Computed values

When AuKS (space group Pmma, #51) is calculated with r2SCAN, of the electrons alone, the RI is 2.147.
We ran PBEsol on rock-salt SrTe (space group Fm-3m, #225) and found that its single-crystal elastic constant C44 is 14.74 GPa, its VRH Poisson's ratio is 0.246, its isotropic aggregate V_P is 3.620 km/s, its polycrystalline shear wave velocity is 2.100 km/s and its Debye temperature (elastic) is 209.8 K.
When fluorite-type HgF2 is calculated with PBEsol (remark: doubtful), the calculated VBM–CBM gap is 0.8 eV.
When SnAs2O6 (space group P-31m, #162) (temperature: 300) is calculated with Boltzmann equation in PET-MAD, on a structure that the potential relaxed and DFT didn't, the ratio of coherences' conductivity κ_C to total lattice thermal conductivity at 300 K (Boltzmann equation, machine-learned force field) is 11 %, the 4-phonon scattering normalised by total scattering for heat-transporting modes at 300 K (phonon Boltzmann equation, MLFF) is 6 % and the thermal-conductivity-weighted median phonon mean free path at 300 K from the BTE with a machine-learning interatomic potential is 4.8 nm.
When half-Heusler RuZrSb is calculated with r2SCAN+rVV10, the cell volume per atom is 21 Å³ per atom.
When FeK4CsO4 (space group I-4, #82) is calculated with PBE, the formation energy from the elements is -1.2 eV per atom.
We ran r2SCAN+U on GaFe3Li4O8 (space group R-3m, #166) and found that its magnetic moment per atom is 0.0 μB/atom.
When PdFe3Sm4O12 (space group P2_1/c, #14) is calculated with r²SCAN (remark: 4f moments left out), the magnetic moment per atom is 0.0 μB/atom.
We ran PBEsol on rhombohedral Al4C3 (space group R-3m, #166) (remark: without LO-TO splitting) and found that its highest phonon wavenumber at q = 0 (without LO–TO splitting) is 857 1/cm. In experiments on it, the highest zone-centre phonon is 864.4 cm⁻¹ (powder, Raman).
We ran PW91 on c-BN ((111) in-plane biaxial strain of +0.5%) and found that its cell volume per atom is 6 Å³ per atom. When unstrained BN (F-43m) is measured, the volume is 5.91 Å³/atom (diffraction).
We ran r2SCAN+rVV10 on BiPbPd3 (space group P-6m2, #187) and found that its calculated VBM–CBM gap is 0.0 eV.
We ran AMSET in r2SCAN with spin-orbit coupling on MgS2 (space group Pa-3, #205) (temperature: 300, carriers: holes, doping: 19) and found that its AMSET-calculated hole mobility μ_h at 300 K is 23 cm²/Vs, its AMSET thermopower at 300 K for 10¹⁹ cm⁻³ hole doping is 444 μV/K and its AMSET power factor S²σ at optimal hole doping at 300 K is 42.8 μW/(cm K²).
When perovskite TaKO3 (+2% equibiaxial strain in (001), other strain components zero) is calculated with PBE, the strain-induced change in total energy is 14.82 meV atom⁻¹ and the mean in-plane stress (negative in compression) is 8.763 GPa.
When AlFeMn6Si2 (space group Cmcm, #63) is calculated with r²SCAN, the largest atom-resolved magnetic moment is 3.27 Bohr magnetons, the magnetization is 0.00 T, the Fermi-level spin polarization magnitude is 0.0 % and the FM stabilisation energy against the most favourable competing order is -36 meV per magnetic atom.
When TlSbP2Se6 (space group R3, #146) is calculated with vdW-DF-cx, the ρ_calc is 5.28 g/cm3 and the formation energy ΔE_cp relative to the most competing phases is 37 meV atom⁻¹.
We ran r²SCAN on LuCuSbF (space group P4/nmm) and found that its formation energy from the elements is -1.7 eV per atom.